First-principles data

Q: What does PBE give for 1T-LiTiS<sub>2</sub> in P-3m1?
A: The density of states within about 0.2 eV of the Fermi level is 0.492 states/eV per atom and the mean Fermi velocity is 3.848 10⁵ m/s.

Task: estimate the PBE result for Pb<sub>3</sub>SI<sub>3</sub>Br in P2<sub>1</sub>/m.
Answer: volume 37.9 Å³ per atom
Experiment gives Pb3SI3Br (P21/m) a volume of 34.20 Å³/atom (293 K, diffraction).